Calculated properties

When tetragonal barium arsenide (#122) is calculated with PBEsol, the density ρ is 5.18 g cm⁻³. When Ba3As2 (phase not stated) is measured, the density is 4.1 g/cm³ (288 K).

We ran SevenNet-0+D3(BJ) (machine-learned potential) on a 2D sheet of monoclinic Ga4SeS3 (#8) (thickness of 3 layers) and found that its cleavage energy is 0.30 J m⁻².

When hexagonal molybdenum phosphide (#187) (+4.5% biaxial strain parallel to (10-10)) is calculated with r2SCAN (remark: without LO-TO splitting), the highest optical phonon frequency at Γ is 372 cm^-1. Measurements on unstrained MoP (P-6m2) find a highest zone-centre phonon of 409 cm⁻¹ (single crystal, Raman at room temperature).

We ran HSE06@PBE on a sheet of WMo3S8 (+1.5% uniaxial strain along a shortest lattice vector) and found that its calculated VBM–CBM gap is 2.09 eV.

We ran r2SCAN+U on tetragonal Ba5La2Cr2O11 (#139) and found that its density ρ is 6.30 g cm⁻³.

When hexagonal TiNiGe (#186) is calculated with r2SCAN, the density ρ is 6.84 g cm⁻³, the energy relative to the most stable decomposition products is 42 meV atom⁻¹ and the atomization energy per atom is 5.11 eV atom⁻¹. Experiment gives TiNiGe (NiTiSi type, Pnma) a density of 7.11 g/cm³ (293 K, X-ray density, X-ray diffraction).

We ran r2SCAN+rVV10 on tetragonal BaScF5 (#129) and found that its total magnetic moment per atom is 0.00 μB per atom.

When Be(NH2)2 (Ibam) is calculated with HSE06, the calculated VBM–CBM gap is 4.73 eV.

When CaSiO3 (Imma) is calculated with r2SCAN, the total magnetic moment per atom is 0.00 μB per atom.

When trigonal BaV2H2 (#164) is calculated with PBE, the E_f is 0.43 eV atom⁻¹.

When Be2SiS4 (I-4) is calculated with r2SCAN, the hole effective mass in the heaviest direction is 2.10 m_0, the splitting between the top two valence bands at the VBM is 0.78 eV, the smallest vertical gap to the next band up among states near the conduction band edge is 0.95 eV and the minimum VB1–VB2 splitting over states near the VBM is 0.00 eV.

When orthorhombic CsKSrBr4 (#74) is calculated with r2SCAN, the total magnetic moment per atom is 0.00 μB per atom.

When hexagonal NaBa2Ag6 (#191) is calculated with r2SCAN, the E_f is -0.18 eV atom⁻¹.

We ran r2SCAN+rVV10 on Rb2CdPdCl6 (Fm-3m) and found that its ferromagnetic stabilization energy relative to the lowest competing magnetic order is -125 meV per magnetic atom.

When Ti9In3H2 (R-3m) is calculated with r2SCAN, the total magnetic moment per atom is 0.04 μB per atom.

We ran mBJ on trigonal BaMg2Bi2 (#164) and found that its calculated offset of the smallest direct gap above Eg from the modified Becke–Johnson (mBJ) potential is 0.03 eV.

We ran r2SCAN+rVV10 on PdPt3 (Pm-3m) and found that its total magnetic moment per atom is 0.00 μB per atom.

When hexagonal Ti4NbS5 (#187) is calculated with r2SCAN, the density ρ is 4.92 g cm⁻³, the energy relative to the most stable decomposition products is 12 meV atom⁻¹, the atomization energy per atom is 5.53 eV atom⁻¹ and the D(EF) is 0.43 per eV per atom.

We ran r2SCAN+rVV10 on orthorhombic Na2PdS2 (#71) and found that its εs is 12.2.

When hexagonal close-packed zinc (biaxially strained by +2.4% in the (0001) plane, cell otherwise fixed) is calculated with PBEsol (remark: doubtful: the average over energy may be far from the value at the Fermi level itself, and can even change the other way), the average DOS within approximately ±0.2 eV of the Fermi level is 0.239 states/eV per atom.

We ran PBEsol on half-Heusler ZrNiSn (F-43m) and found that its Hill-averaged Poisson ratio is 0.253, its polycrystalline P-wave velocity is 5.495 km s⁻¹, its shear sound speed (polycrystalline) is 3.159 km s⁻¹ and its elastic Debye temperature θD is 393.9 K. In the lab, it shows a Poisson's ratio of 0.249 (half-Heusler, polycrystal, RUS) and a Debye temperature of 398 K (from elastic constants, speeds of sound).

We ran r2SCAN on monoclinic Cs5Fe4S9 (#12) and found that its V/N is 31.2 Å³ per atom.

When hexagonal Sc3Ti2Pt3 (#193) is calculated with r2SCAN, the density ρ is 9.27 g cm⁻³, the energy relative to the most stable decomposition products is 21 meV atom⁻¹, the atomization energy per atom is 5.85 eV atom⁻¹ and the D(EF) is 0.90 per eV per atom.

When rhombohedral dicalcium nitride (#166) is calculated with r2SCAN, the average DOS within approximately ±0.4 eV of the Fermi level is 0.272 states/eV per atom.